Computed values

rSCAN run on GaBP2 in #115 finished: V/N = 15.8 Å3/atom
DFT-r2SCAN run on ScAcO3 in #74 finished: V/N = 13.9 Å3/atom
DFT-PBE run on Cu in #225, +1.6% biaxial strain in the (001) plane finished: V/N = 12.1 Å3/atom [measured: unstrained Cu (Fm-3m): volume 11.81 Å³/atom (diffraction)]
r2SCAN+rVV10 run on Te4O9 in #148 finished: V/N = 14.0 Å3/atom [measured: volume 13.97 Å³/atom (diffraction)]
DFT-r2SCAN run on Mg2ZnTeO6 in Ibca finished: V/N = 11.0 Å3/atom
AM05 run on B2 MgY in Pm-3m, +0.8% uniaxial strain along [110] finished: V/N = 26.8 Å3/atom [measured: unstrained MgY (Pm-3m): volume 27.65 Å³/atom (diffraction)]
DFT-r2SCAN run on SmMnCoSi2 in #119 finished: V/N = 16.0 Å3/atom
revPBE+D3(BJ) run on KHgSb in #187 finished: V/N = 34.3 Å3/atom